Task: estimate the r²SCAN+rVV10 result for C$_{20}$H$_{14}$ClNO$_{3}$ (#2).
Answer: hole mass 9° off [1$\bar{1}$0] 4.2 mₑ and hole mass 24° off [110] 18 mₑ

Task: estimate the r²SCAN+U result for Li$_{2}$CrF$_{6}$ (#14).
Answer: computed minimum direct energy gap 1.14 eV

Task: estimate the r2SCAN result for ScAlCO (#186) (temp. 600 K).
Answer: intragrain lattice thermal conductivity along a for a grain size of 100 nm 9.1 W/m·K, intragranular κ$_{lat}$ along the b axis (grain size 100 nm) 9.1 W/m·K and intragrain lattice thermal conductivity along c for a grain size of 100 nm 6.8 W/m·K

Q: What does r2SCAN give for KBaVO$_{4}$ (#62)?
A: The mean atomic volume is 17 Å³ per atom.
In experiments on it, the volume is 16.99 Å³/atom (diffraction).

Task: estimate the HSE06 result for a hydrogen–nitrogen defect pair (H$_{\mathrm{i}}$–N$_{\mathrm{O}}$) in hexagonal La$_{2}$O$_{3}$ (#164).
Answer: (-2/0) transition level above the valence band 4.11 eV and (-2/0) transition level below the conduction band 1.20 eV

Q: What does r2SCAN give for Ni$_{2}$Ga$_{3}$ on an InAlP$_{2}$(001) substrate?
A: The interfacial energy σ is 0.93 J m-2.

Task: estimate the HSE06 result for Nd$_{4}$Os$_{6}$O$_{19}$ (#197) (remark: 4f levels left out).
Answer: computed VBM–CBM gap 0.5 eV

Task: estimate the rVV10 result for tetragonal CsPb$_{2}$Br$_{5}$.
Answer: mean atomic volume 34 Å³ per atom

Task: estimate the HSE06 result for a sulfur–aluminum defect pair (S$_{\mathrm{O}}$–Al$_{\mathrm{Ga}}$) in beta-Ga$_{2}$O$_{3}$ (#12) (remark: Al_Ga–S_O(+6) can rearrange into a lower defect; Al_Ga–S_O(+6) may not be converged; the host may rearrange around Al_Ga–S_O(+6); shallow levels aren't counted).
Answer: most positive stable net charge 6 e

Task: estimate the r2SCAN result for the amorphous AlTaO$_{4}$/1L-MoS$_{2}$ heterojunction (remark: a learned potential made the glass; this method failed its lab check).
Answer: dielectric film density 5.260 g/cm3 and ε$_{∞}$ of the gate dielectric 3.216

Task: estimate the r2SCAN result for In$_{12}$Sn$_{3}$Sb (#123).
Answer: average partial charge on indium by Bader partitioning 0.08 e, average partial charge on tin by Bader partitioning -0.17 e and average partial charge on antimony by Bader partitioning -0.48 e

Task: estimate the r2SCAN result for Pb$_{2}$SiS$_{4}$ (#14).
Answer: silicon electric field gradient (V$_{zz}$) -0.66 ×10²¹ V/m² and electric field gradient asymmetry η at the silicon nucleus 0.41

Task: estimate the r2SCAN result for NiAs-type TiSe (P63/mmc) (-1% biaxial strain in the (11-20) plane).
Answer: lattice parameter along the a axis 3.410 Å, c-axis length 6.679 Å, ρ 6.197 g/cm3, mean NN distance 2.583 Å, shortest Ti–neighbor distance in the first coordination shell 2.583 Å and longest Ti–X distance (X = first-shell neighbor) 2.593 Å
Experimentally, unstrained TiSe (NiAs type, P63/mmc) has a = 3.566, c = 6.232 Å.

Q: What does r2SCAN give for ordered ScTe$_{0.5}$Se$_{1.5}$ (#1)?
A: The formation energy per atom is -1.5 eV per atom.

Q: What does r²SCAN + spin-orbit coupling give for Hg3AsS4Cl (P63mc)?
A: The undoped thermopower S at 900 K with relaxation time inversely proportional to the DOS is -963 μV K⁻¹.

Q: What does PBEsol give for Cd4Se3O (P-43m)?
A: The formation energy per atom is -0.6 eV per atom.